AuCuLiPSe₄ (I-4), uniaxial strain ∥ [001]: +1.5% by HSE06 hybrid DFT -> atomic volume 22.5 Å3/atom
BaCuSb (P6₃/mmc) by r²SCAN+rVV10 -> atomic volume 28.8 Å3/atom
Ga₃In₃Sc₂ (Pmmm) by r2SCAN meta-GGA -> atomic volume 19.9 Å3/atom
Au₄InMg₂Y (R-3m) by r2SCAN meta-GGA -> atomic volume 20.1 Å3/atom
CsIn2PuCl6 (C2) by r²SCAN+U -> atomic volume 38.1 Å3/atom
C20H10Cl2N2O2 (P-1) by r²SCAN+rVV10 -> atomic volume 10.0 Å3/atom; vs experimental value: volume 10.18 Å³/atom (93 K, diffraction)
V3Fe3Al2 (R3m) by r2SCAN meta-GGA -> atomic volume 12.1 Å3/atom
K₂LiSe₄V (Fddd) by r²SCAN+rVV10 -> atomic volume 27.9 Å3/atom